crystal & space group & system & functional & volume per atom [A^3/atom] & measured \\
\hline
LiZn2O3 & C2/c & - & PBEsol & 9 & - \\
cubic gallium phosphide & - & - & SevenNet-0 (machine-learned potential) & 21 & volume 20.24 Å³/atom (diffraction) \\
Re2AlSi & P4mm & - & r2SCAN & 14 & - \\
TaCuTl₂Se₄ & Fddd, orthorhombic & - & PBE & 31 & - \\
Y₂Li₃AsP₂ & R3̄m, rhombohedral & - & r²SCAN+rVV10 & 18 & - \\
CsCl-type cesium bromide & Pm3̄m, cubic & - & PBEsol & 38 & - \\
ordered AlAs₀.₅Sb₀.₅ & P4̄m2, tetragonal & +1.2% uniaxial strain along [001] & PET-OMat-S (machine-learned potential) & 27 & - \\
stishovite (silica) & P4₂/mnm, tetragonal & - & BKS (force field) & 8 & volume 7.75 Å³/atom (diffraction) \\
clinocervantite (antimony tetroxide) & - & - & r²SCAN+rVV10 & 13 & volume 12.66 Å³/atom (diffraction) \\
cubic gallium antimonide & - & - & PET-MAD-S 1.6 (machine-learned potential) & 29 & - \\
Cu2S & R-3m & - & r²SCAN+rVV10 & 15 & Cu2S (P43212): volume 15.02 Å³/atom (diffraction) \\
phi-In₂Ag & I4/mcm, tetragonal & at 2 GPa & PBE & 23 & In2Ag (I4/mcm) at ambient pressure: volume 22.17 Å³/atom (diffraction) \\
NaClO₄He₄ & F4̄3m, cubic & - & PBE0 & 16 & - \\
InLi₃K₂Te₄ & Ibam, orthorhombic & - & HSEsol & 30 & - \\
K3OCl & Pnma & - & r²SCAN+rVV10 & 26 & - \\
CsBr₂F & P4/mmm, tetragonal & +2% biaxial strain in the (001) plane & PBEsol & 34 & - \\
S₈N₄F₈ & I4̄, tetragonal & - & r²SCAN+D4 & 17 & - \\
InRh₃Ba₂ & P6₃/mmc, hexagonal & - & r2SCAN & 22 & - \\
Mn₂MgAs₂ & P3̄m1, trigonal & - & r²SCAN+rVV10 & 19 & - \\
CuYbSb & P6₃/mmc, hexagonal & - & BEEF-vdW & 23 & - \\
ordered Mg₀.₅Zn₀.₅O & P3m1, trigonal & -1.5% biaxial strain in the (0001) plane & rigid-ion Morse (force field) & 12 & - \\
Rb₅TeCl₃ & P4/nmm, tetragonal & - & r²SCAN+rVV10 & 36 & - \\
V₄Mn₂O₁₃ & C2/m, monoclinic & - & r²SCAN+U & 12 & - \\
SnInSeCl & Pmn2₁, orthorhombic & - & vdW-DF3-opt2 & 28 & - \\
VS₃ & C2/m, monoclinic & - & r2SCAN & 20 & - \\
ordered ZnTe₀.₇₅Se₀.₂₅ & P4̄3m, cubic & - & LDA & 26 & - \\
molybdenum monoboride (MoB) & P6̄m2, hexagonal & - & PBEsol & 11 & MoB (I41/amd): volume 10.23 Å³/atom (diffraction) \\
Hf3AlB8 & P6/mmm & - & PBEsol & 9 & - \\
RbN2 & I4/mmm & - & PBE+D3 & 23 & - \\
aluminum oxybromide (AlOBr) & Pmmn, orthorhombic & - & HSE06+D3 & 16 & - \\
BiRaO₃ & Fm3̄m, cubic & - & r2SCAN & 17 & - \\
SnAg₂BaGe & I4mm, tetragonal & - & PBEsol & 24 & - \\